Calculated properties

strontium calcium germanide (SrCaGe) (F-43m), on the lattice of SrCaSi / GLLB-SC / theoretical lowest direct bandgap 1.367 eV
barium beryllium nitride (Ba2BeN2) (I4/mmm), +1.5% uniaxial strain along [100] / mBEEF / theoretical lowest direct bandgap 1.364 eV
sodium yttrium tin oxide (NaYSn2O6) (P4/mmm), on the lattice of NaLaSn2O6 / HSEsol / theoretical lowest direct bandgap 3.717 eV
gold aluminum oxide (AuAlO2) (Pna2_1) / M08-SO / theoretical lowest direct bandgap 6.048 eV
(0 1 0) SrH2PbO2Br2 surface (Cm), 6.0 Å film / HSE06 / theoretical lowest direct bandgap 4.288 eV
CdZn3Se2Te2 (R3m), +2.25% uniaxial strain along [11-20] / DSH / theoretical lowest direct bandgap 1.136 eV
lutetium selenide (Lu2Se3) (C2/c) / HSE12 / theoretical lowest direct bandgap 2.516 eV / energy per atom referenced to the R-3c structure 1.86 meV/atom
CH3N3O2S (P-1) / RS-DDH / theoretical lowest direct bandgap 7.783 eV
Hf2SnS3Se3 (R3) / rVV10 / theoretical lowest direct bandgap 0.670 eV
SrLu2S2H4 (I4/mmm), -0.5% uniaxial strain along [100] / HSE06 / theoretical lowest direct bandgap 2.769 eV / strain energy Es 0.166 meV/atom / uniaxial normal stress (compression negative) -0.732 GPa
C8H8N18O8 (P-1), +1% biaxial strain in the (001) plane / N12 / theoretical lowest direct bandgap 1.668 eV
Ag2ZnSnSe3S (Cm) / GW (G0W0 from HSE06) / theoretical lowest direct bandgap 0.972 eV
scandium indium oxide (ScIn3O6) (P-6m2) / HSE06 / theoretical lowest direct bandgap 3.085 eV
Sr3PBr3 (Pm-3m), on the lattice of Ca3PBr3 / DSH / theoretical lowest direct bandgap 2.446 eV
Ga2Al3N5 (I4/mmm) / HSE06 / theoretical lowest direct bandgap 4.277 eV [experiment: Ga2Al3N5 (alloy, P63mc): band gap = 5.0 eV (film, 10 K, band-edge photoluminescence peak)]
Pb4GaNbO8 (Cmmm), at 2 GPa / r2SCAN / theoretical lowest direct bandgap 2.136 eV
CdZn3Se3Te (P3m1), +1.5% uniaxial strain along [11-20], other dimensions held / HSE06 / theoretical lowest direct bandgap 0.689 eV / strain energy Es 1.461 meV/atom / uniaxial normal stress (compression negative) 1.185 GPa
MgBe3Ge4P8 (C2) / HSE12 / theoretical lowest direct bandgap 2.088 eV
cubic GeTe / PBEsol0 (remark: doubtful) / theoretical lowest direct bandgap 1.030 eV
Y2TaN3O (Immm), at 5 GPa / PBEsol (remark: doubtful: the gap is so narrow that the bands may be crossed or inverted) / theoretical lowest direct bandgap 0.029 eV
InAl2SbAs2 (P3m1) / r2SCAN0 / theoretical lowest direct bandgap 1.924 eV
Mg6SO3Se2 (P1), +1% biaxial strain in the (100) plane / v2-sregTM / theoretical lowest direct bandgap 1.952 eV
beryllium scandium aluminum selenide (BeScAlSe4) (I-4), on the lattice of BeGaAlSe4 / PBEsol / theoretical lowest direct bandgap 2.132 eV
Se2Br (C2/m) / GW (G0W0 from r2SCAN) / theoretical lowest direct bandgap 1.647 eV